First-principles data

Compound	Space group	System	experimental value	Theory	Remark	Maximum zone-center phonon frequency (no LO-TO splitting) [1/cm]
ordered Mg$_{0.25}$Hg$_{0.75}$Se$_{0.25}$Te$_{0.75}$	#160	-1.6% biaxial strain in the (0001) plane	-	PBEsol	without LO-TO splitting	261
Hg$_3$S$_2$Te	#119	-	-	Stillinger-Weber (force field)	without LO-TO splitting	341
Br$_6$CsSb	#148	-	-	r2SCAN	without LO-TO splitting	218
silver hexachlororhenate(IV)	#225	-	-	MACE-MPA-0 (machine-learned potential)	without LO-TO splitting	349
F$_6$LiMoRb$_2$	#225	-	-	r2SCAN	without LO-TO splitting	521
Co3Ni2Si5	P4/mmm	-	-	HSE06	without LO-TO splitting	441
rutile SnO2	P42/mnm	+0.8% uniaxial strain along [110]	unstrained SnO2 (rutile, P42/mnm): highest zone-centre phonon = 782 cm⁻¹ (single crystal, B2g)	PET-OMat-S (machine-learned potential)	without LO-TO splitting	697
gray antimony (Sb)	-	-0.5% biaxial strain in the (11-20) plane	unstrained Sb (rhombohedral beta-antimony, R-3m): highest zone-centre phonon = 150.1 cm⁻¹ (Raman microscopy)	SevenNet-l3i5 (machine-learned potential)	without LO-TO splitting	149
ordered Si$_{0.5}$Ge$_{0.5}$	#187	+0.75% biaxial strain in the (10-10) plane	Si0.5Ge0.5 (diamond-type random alloy, Fd-3m): highest zone-centre phonon = 490 cm⁻¹ (film, 300 K, Raman scattering)	HSE06	without LO-TO splitting	467
Ag$_2$LiP$_2$Yb	#164	-	-	PBEsol	without LO-TO splitting	349
vacancy-ordered double perovskite Cs2HfBr6	Fm-3m	-	-	r2SCAN	without LO-TO splitting	201
lanthanum oxyselenide	#164	-	-	r2SCAN	without LO-TO splitting	390